Simulation summary

- Rb3SbSe4 in Pnma: r²SCAN+rVV10 centre of gravity of the occupied Se 4p states with respect to the top of the valence band -1.17 eV
- Mg2Pt2In in Immm: DFT-r2SCAN ε2^inter(3 eV) 13, ε2^inter(5 eV) 6.3
- NiAu2 in I4/mmm: DFT-r2SCAN computed band gap 0.00 eV
- kotulskite (PdTe) in P63/mmc: HISS near-Fermi-level density of states (DOS, window half-width ≈ 0.2 eV) 0.376 states/eV per atom, average electron speed at the Fermi level 7.048 10⁵ m/s
- Mn11Ta4O21 in P-3c1: r²SCAN+U shifted to the HSE06 gap absorption threshold for vertical transitions at α = 1 μm⁻¹ 4.17 eV, computed absorption onset relative to the band gap 0.39 eV, absorption threshold for vertical transitions at α = 10 μm⁻¹ 4.55 eV, optical absorption coefficient for vertical transitions at a wavelength of 589 nm 0.00 per μm, ideal solar cell efficiency for a 0.5 μm thick absorber with direct absorption only 0.0 %
- Zn2FeSbO6 in P21/m: DFT-HSE06 computed Eg^dir 3.51 eV, computed band gap including spin-orbit coupling 3.42 eV
- TiV2MoO6 in R3, +2.4% biaxial strain in the (11-20) plane: PET-OMat-S (machine-learned potential) wavenumber of the lowest-lying optical phonon at the Brillouin zone centre (negative if imaginary) 181.5 cm^-1
- Cd2HfSnO6 in R3, (0001) biaxial strain, ε = -1.5%: DFT-HSE06 computed direct band gap 3.713 eV
- cooperite (PtS): B3LYP computed Eg^dir 1.91 eV; vs experiment: band gap 1.4 eV (powder, diffuse reflectance)
- ZnGa2TeSe3 in P1: r²SCAN+rVV10 elastic modulus c45 -1.0 GPa, elastic modulus c46 0.2 GPa, elastic modulus c56 1.2 GPa
- ZnPtF6 in R-3: DD-RSH-CAM with spin-orbit coupling computed Eg^dir − Eg (DD-RSH-CAM) 0.00 eV
- C4H20N18O2 in P-1: DFT-HSE06 computed band gap 5.52 eV
- ZrGeF6 in Cmme: r²SCAN+rVV10 Vzz(Zr) 4.18 ×10²¹ V/m², zirconium electric field gradient (EFG) asymmetry parameter 0.25, Zr quadrupolar coupling constant CQ (absolute value) 17.8 MHz, position of the highest-frequency peak in the zirconium NQR spectrum 5.27 MHz, Vzz(Ge) -5.51 ×10²¹ V/m², germanium electric field gradient (EFG) asymmetry parameter 0.21
- B32 NaIn (100) surface, a half-occupied layer of NaIn termination above NaIn: DFT-r2SCAN work function 3.15 eV
- Hf2SnB in R-3m: DFT-r2SCAN number of electrons in occupied 2p states per B atom 2.7, centre of gravity of the occupied B 2p states with respect to the Fermi energy -2.03 eV
- KAlP2S6 in Fdd2: r²SCAN+rVV10 mean Bader atomic volume of potassium 20.7 Å³, mean Bader atomic volume of aluminum 4.8 Å³, mean Bader atomic volume of phosphorus 11.4 Å³, mean Bader atomic volume of sulfur 32.4 Å³
- RbFeN2 in Fd-3m: DFT-r2SCAN V/N 15.5 Å3/atom
- Cs2KThAt6 in P4/mmm: r²SCAN+rVV10 unsigned on-site spin magnetic moment (Th, w/ SOC) 0.37 μ_B, total ms (with SOC) 0.95 μB per formula unit
- SrLa2Pd4Ge4 in Immm: DFT-r2SCAN average Bader charge of Sr 1.40 e, average Bader charge of La 1.61 e, average Bader charge of Pd -0.77 e, average Bader charge of Ge -0.39 e
- ordered MoSe0.5S1.5 in Pm, ultrathin sheet, 1 monolayer: DFT (LDA) cleavage energy Ecl 0.34 J/m²
- BiSbAlS4Br in Cm, (001) biaxial strain, ε = -1.6%: r²SCAN+D3(BJ) maximum first-shell bond length around aluminum 2.474 Å, εzz (z normal to the (001) plane) 1.980 %
- La2SnBr8 in C2/m: r²SCAN+rVV10 conduction-band mass along the layers 2.7 m_0, electron density-of-states effective mass 2.2 m_0, effective DOS Nc (T = 300 K) 8e+19 cm⁻³, CB1–CB2 separation 0.02 eV, hole effective mass mp* 3.8 m_0, in-plane effective mass of holes 3.1 m_0
- RbGaThBr6 in P-31c: r²SCAN+rVV10 shifted to the HSE06 gap RI (long-wavelength limit) 1.82, ε∞ 3.30, real part of the complex refractive index at 589 nm 1.86, birefringence in the long-wavelength limit 0.054, birefringence Δn at 589 nm 0.065, Abbe value 24
- Cs2Al2Sb2O7 in P-3m1, at 300 K: DFT-r2SCAN Λ_median of heat-carrying phonons 21 nm, median vg of heat-carrying phonons 2.1 km s⁻¹, median τph (heat carriers) 11 ps